First-principles data

Crystal  Symmetry  System  Functional  Result  measured
B2 YZn  Pm-3m  -3% uniaxial strain along [001]  DFT-r2SCAN  V/N 22.4 Å3/atom  unstrained YZn (Pm-3m): volume = 22.90 Å³/atom (diffraction)
ScOF  I41md  -  DFT-r2SCAN  theoretical density 3.19 g/cm3; formation energy with respect to competing phases 151 meV atom⁻¹; cohesive energy Ec 6.51 eV per atom  -
CrH2  Fm-3m  -  DFT-PBE  E_f 0.04 eV per atom  -
B2 TiRu  Pm-3m  -  DFT-PBEsol  electronic DOS in a window of about ±0.2 eV centered on the Fermi energy 0.263 states/eV per atom; average vF 6.853 10⁵ m/s; shear modulus (VRH average) 117.0 GPa; polycrystalline Young's modulus (Hill) 301.1 GPa; elastic tensor component C11 450.6 GPa; elastic tensor component C12 127.8 GPa  -